With DFT-r2SCAN, we obtain for LiSrY2B3O9 in P321 an E_form of -3.19 eV per atom.

Calculations on Rb2NaFeO3 (rubidium sodium iron oxide) in Cmme with DFT-HSE06 yield a largest unsigned sphere-projected magnetic moment among iron sites of 3.72 Bohr magnetons and a largest unsigned sphere-projected magnetic moment among oxygen sites of 0.20 Bohr magnetons.

With r2SCAN+U, we obtain for Y2MgVO6 (yttrium magnesium vanadium oxide) in P21/c an Y-projected ⟨ωph⟩ of 178 1/cm, a Mg-projected ⟨ωph⟩ of 357 1/cm, a V-projected ⟨ωph⟩ of 325 1/cm and an O-projected ⟨ωph⟩ of 428 1/cm.

With r2SCAN+rVV10, we obtain for CsAgLaBr6 (cesium silver lanthanum bromide) in C2 a calculated band gap of 0.51 eV.

With r2SCAN+rVV10, we obtain for SnCu2PS4F in Cmc21 a V/N of 18.0 Å³/atom.

Calculations on the phosphorus vacancy (VP) in SrAgP (strontium silver phosphide) in P63/mmc with r2SCAN with HSE06 band edges yield a (0/+1) CTL above the VBM of 0.60 eV and a (0/+1) CTL below the CBM of 0.29 eV.

With DFT-r2SCAN, we obtain for SrBiO4B in P21/c a static dielectric constant κ of 15.5.

Calculations on electrons in Mg(AsF6)2 in P-1 with r2SCAN+SOC yield a S (300 K, doping 1e+18 cm⁻³) of -484 μV/K, a S (300 K, doping 1e+19 cm⁻³) of -288 μV/K, a S (300 K, doping 1e+20 cm⁻³) of -117 μV/K and a S (300 K, doping 1e+21 cm⁻³) of -27 μV/K.

Calculations on the Mössbauer hyperfine parameters of 99Ru in intermetallic Nb2Cr3Ru in P63/mmc with DFT-r2SCAN yield a Ru Mössbauer isomer shift with respect to ruthenium metal of 0.28 mm/s, a Mössbauer quadrupole coupling of ruthenium of -0.24 mm/s, an electric field gradient (EFG) Vzz at ruthenium nuclei of -3.09 ×10²¹ V/m² and a Ru quadrupolar asymmetry parameter ηQ of 0.80.

With DFT-r2SCAN, we obtain for TiCr2Si6 in C222 a net magnetic moment μ of 0.21 Bohr magnetons per atom.

Calculations on U3Ni2P4 (uranium nickel phosphide) in C2/m with DFT-r2SCAN yield a net magnetic moment μ of 0.73 Bohr magnetons per atom.

With r2SCAN+rVV10, we obtain for Na2Sr5Cl12 in C2/m an energy above the convex hull of 58 meV/atom, an atomization energy per atom of 4.17 eV per atom and a volumetric mass density of 2.83 g/cm^3.

Calculations on RbBaCO3F in P-6m2 with DFT-r2SCAN yield an electron band mass of 0.59 m₀.

Calculations on ZrAu2Zn2 in Cmcm with DFT-r2SCAN yield a second-order elastic constant C11 of 184 GPa, a second-order elastic constant C12 of 119 GPa, a second-order elastic constant C13 of 83.2 GPa, a second-order elastic constant C22 of 150 GPa, a second-order elastic constant C23 of 136 GPa and a second-order elastic constant C33 of 187 GPa.

With PBEsol ΔSCF, scaled to measurement, we obtain for Sr2TeF2 in I4/mmm an estimated energy of the first Ce³⁺ 4f–5d absorption band of 3.23 eV.

Calculations on Ba2ErInS5 in Cmc21 with r2SCAN+rVV10 yield a V/N of 26.3 Å³/atom.